Task: estimate the r2SCAN result for CdHfO3 (space group Pnma).
Answer: total magnetic moment per atom 0.0 μ_B/atom

Experimentally, unstrained Mn2CoGe (F-43m) has a saturation moment per atom of 0.7475 μB (polycrystal, 5 K, SQUID).
Task: estimate the PBEsol+SOC result for Mn2CoGe (space group F-43m) (+1.5% uniaxial strain along [001]) (remark: doubtful).
Answer: total magnetic moment per atom 0.7 μ_B/atom